tantalum dioxide fluoride (TaO2F) in Cc, no. 9 by DFT-r2SCAN => static dielectric constant 43.8; vs measured: TaO2F (alloy, Pm-3m): static permittivity 60 (film, impedance analyser)
strontium zinc platinum oxide Sr3ZnPtO6 in R-3c, no. 167 by DFT-r2SCAN => bulk modulus 121 GPa
neodymium titanium antimonide Nd3TiSb5 in P63/mcm, no. 193 by r2SCAN+rVV10 => plasma frequency 3.28 eV, rms Fermi velocity 5.45 ×10⁵ m/s, resistivity times mean free path 30.3 ×10⁻¹⁶ Ω m², lowest plasma frequency 2.09 eV, highest plasma frequency 4.85 eV, resistivity times mean free path along best axis 16.5 ×10⁻¹⁶ Ω m²
Fe3Ni4Rh intermetallic in Pmma, no. 51 by DFT-r2SCAN => magnetic moment 1.56 μB per atom
calcium ruthenium oxide Ca4RuO6 in R-3c, no. 167, temperature: 300 K by DFT-r2SCAN => lattice thermal conductivity (a) 4.1 W/(m K), lattice thermal conductivity (b) 4.1 W/(m K), lattice thermal conductivity (c) 7.0 W/(m K)
TiCu2 intermetallic in Cmcm, no. 63, under uniaxial strain of +1.5% in the [001] direction by DFT (LDA) => density of states within about 0.2 eV of the Fermi level 0.598 states/eV per atom
La1 P3 Si1 in Pna21, no. 33 by r2SCAN shifted to the HSE06 gap => calculated onset above band gap 0.39 eV, onset of direct absorption at 10 per μm 2.32 eV, direct absorption at 589 nm 6.2 per μm, efficiency of an ideal solar cell 0.5 μm thick by direct absorption 22.1 %
Cd1 S2 Te1 Zn2 in Imm2, no. 44 by DFT-PBEsol => formation energy -0.59 eV per atom
strontium indium niobium oxide Sr2InNbO6 in Fm-3m, no. 225 by r2SCAN+D3(BJ)-ATM (remark: without LO-TO splitting) => highest zone-center phonon 866 cm⁻¹
amorphous In-Zn-Sn-Ge-O (cation ratio In:Zn:Sn:Ge = 30:29:27:14) by r2SCAN+rVV10 (remark: a learned potential made the glass) => Cahill-Pohl minimum thermal conductivity at 300 K 0.91 W/(m K), Cahill-Pohl minimum thermal conductivity at high temperature 1.0 W/(m K), longitudinal speed of sound 4.96 km/s, transverse speed of sound 2.50 km/s
Br2 Cl4 Tc1 Tl2 in I4/mmm, no. 139 by r2SCAN+rVV10 => energy above hull 2 meV/atom, cohesive energy 3.27 eV/atom, density 5.53 g/cm³, formation energy with spin-orbit coupling -1.051 eV/atom
Ge5 La8 Si1 in I-4, no. 82 by DFT-r2SCAN => bulk modulus 52 GPa
copper hafnium selenide Cu2HfSe3 in C2/m, no. 12, temperature: 900, bands: hse06, carriers: holes, doping: 19 by r2SCAN's bands fitted to HSE06's (with spin-orbit coupling) => band gap of the bands used, in HSE06 with spin-orbit coupling 1.32 eV
KGa3 intermetallic in I-4m2, no. 119 by DFT-r2SCAN => electron effective mass 0.80 electron masses
α-KNO3 in Pnma by DFT-r2SCAN => distance to the next valence band 0.00 eV
C4 Ge3 Pb1 in Pm, no. 6 by DFT-PBEsol => lowest optical phonon at the zone centre (negative if imaginary) 13.71 cm⁻¹